DFT results

SevenNet-l3i5+D3(BJ) (machine-learned potential) predicts that Mg3 Sb2 (P-3m1) (under biaxial strain of +1.5% in the (0001) plane) has a volume of 26.0 Å³/atom. When unstrained Mg3 Sb2 (P-3m1) is measured, the volume is 26.18 Å³/atom (diffraction).
DFT-r2SCAN gives Au3 Cu1 Sc4 (Im-3m) a volume of 18.9 Å³/atom.
DFT-r2SCAN gives Pb4OF6 (P-43m) a volumetric mass density of 7.72 g cm⁻³ and a cohesion energy of 4.06 eV per atom.
DFT-PBEsol predicts that face-centered cubic Au (P = 3 GPa) has a bulk modulus B0 of 194 GPa. Experimentally, Au (fcc, Fm-3m) at ambient pressure has a bulk modulus of 173 GPa.
DFT-HSE06 gives Cr1 N2 Nd2 S1 (Pmmn) (remark: 4f moments left out) a maximum local moment m_max of 2.59 μB and a magnetic polarization J of 0.00 T.
GFN1-xTB (tight binding) gives Nb1 S4 W1 (P-6m2) a volume of 16.8 Å³/atom.
DFT-r2SCAN predicts that Ag1 Cs2 F6 Hg1 (P42/mnm) has a computed Eg^dir of 0.91 eV.
DFT-PBE predicts that C2 Nb1 Ti1 (P4/mmm) ((1+1) SL) has a ρ0λ along c of 9.662 10⁻¹⁶ Ω m².
DFT-PBE gives Cu_{i}^{0} in wurtzite MgO (36-atom simulation cell, Mg-rich chemical potentials) a formation energy of 5.13 eV.
PBEsol+DMFT at 600 K with no U on the anions gives F3 Ni1 (R-3) (double counting: following, kelvin: 600) a magnetic-ion contribution to the states at the poorer edge of the DMFT gap (0 if there is no gap or a wide band sets it) of 3 %.
G₀W₀@r²SCAN (with r²SCAN's spin-orbit coupling added) predicts that Cs1 H1 O1 (Cmc21) has a computed direct bandgap Eg,dir (G0W0 with SOC) of 6.77 eV and a computed difference between the direct and fundamental band gaps (G0W0+SOC) of 0.04 eV.
DFT-r2SCAN predicts that Vac_{O}^{0} in Co1 O6 Sb1 Sr2 (P-1) has a change in net magnetic moment per vacancy of 1.12 μB.
r²SCAN+U predicts that LiAuF4 (Fddd) has a total magnetic moment per atom of 0.00 μ_B/atom.
DFT-PBEsol gives ThCr2Si2-type BaRu2As2 an intrinsic (phonon-limited) resistivity along the easy transport direction at 300 K of 24.74 μΩ·cm, a ratio of the largest to the smallest principal resistivity of 1.20, an electron-phonon resistivity at 77 K in the Ziman approximation of 4.53 μΩ·cm, a temperature coefficient of the phonon-limited resistivity at 300 K of 0.36 % per K, an electron mean free time in the Drude model at 300 K of 20.5 fs and a PBEsol plasma energy of 3.02 eV.
DFT-PBEsol gives Sc2InN3 (I4/mmm) (-2.4% uniaxial strain along [001]) a mean transverse normal strain of 0.659 %.
optB86b-vdW gives Ca1 F2 H2 Sr1 (P21/m) a total magnetic moment per atom of 0.00 μ_B/atom.